{"formula": "Cu4GeO6", "sg": "C222", "xc": "r2SCAN+U+rVV10", "theoretical min. direct gap [eV]": 1.93}
{"formula": "Rh2MnPb", "sg": "Fm-3m", "xc": "DFT (r2SCAN)", "mean atomic volume [A^3/atom]": 16.1, "experiment": "volume = 15.41 Å³/atom (diffraction)"}
{"formula": "thallous arsenate", "sg": "P6_3", "xc": "DFT (r2SCAN)", "mean electronic dielectric constant ε_∞": 4.250, "polarization-averaged long-wavelength refractive index": 2.062, "double refraction (n_e − n_o)": 0.046}
{"formula": "Ti-Cu-Zn-In compound TiCuZnIn", "sg": "Pmmm", "xc": "DFT (r2SCAN)", "wavenumber of the lowest-lying optical phonon at the Brillouin zone centre (negative if imaginary) [cm-1]": 80.33}
{"formula": "thallium copper fluoride (TlCuF5)", "sg": "C2/c", "xc": "DFT (r2SCAN)", "magnitude of the spin contribution to the copper magnetic moment in the presence of SOC [μ_B]": 0.77}
{"formula": "silver zinc gallium sulfide (AgZnGaS3)", "sg": "Cm", "case": "antisite Zn on the Ga sublattice", "xc": "hybrid DFT (HSE06)", "acceptor level (0/−) above E_v [eV]": 0.25, "acceptor level (0/−) below E_c [eV]": 1.68}
{"formula": "Mn3Cr2VP6O24", "sg": "P1", "xc": "r2SCAN+U", "C45 [GPa]": -3.3, "C46 [GPa]": 5.5, "C56 [GPa]": 4.5}
{"formula": "La-Ir-Zn compound La2Ir2Zn", "sg": "C2/c", "xc": "DFT (r2SCAN)", "free-carrier plasma frequency [eV]": 2.15, "v_F,rms [×10⁵ m/s]": 3.24, "figure of merit ρ_0λ [×10⁻¹⁶ Ω m²]": 37.1, "min. plasma freq. [eV]": 1.96, "ħω_p (max) [eV]": 2.47, "ρ × λ (best axis) [×10⁻¹⁶ Ω m²]": 29.0}
{"formula": "radium magnesium platinum oxide (Ra2MgPtO6)", "sg": "Fm-3m", "xc": "DFT (r2SCAN)", "magnitude of the spin contribution to the platinum magnetic moment in the presence of SOC [μ_B]": 0.49, "magnitude of the spin contribution to the oxygen magnetic moment in the presence of SOC [μ_B]": 0.18, "net μ_spin (SOC) [μB per formula unit]": 1.84}
{"formula": "CuIn2", "sg": "Fm-3m", "xc": "DFT (r2SCAN)", "C11 [GPa]": 113, "C12 [GPa]": 49.2, "C44 [GPa]": 34.9}
{"formula": "NaCl-type strontium monosulfide", "xc": "HSE06 with spin-orbit coupling", "HSE06 k-linear spin-splitting coefficient at the CBM [eV Å]": 0.00, "Rashba contribution to the spin texture at the conduction band edge (HSE06) [%]": 0.00, "valence-band-edge valley splitting calculated with HSE06 [meV]": 0.000, "difference between the minimum direct gap and the fundamental gap (HSE06+SOC) [eV]": 0.51}
{"formula": "ThOS(001) with a ThCl4(001) overlayer", "xc": "r2SCAN+rVV10 with HSE06 band edges", "valence band offset (ThCl4 relative to ThOS) [eV]": -2.09, "conduction band offset (ThCl4 relative to ThOS) [eV]": 1.14}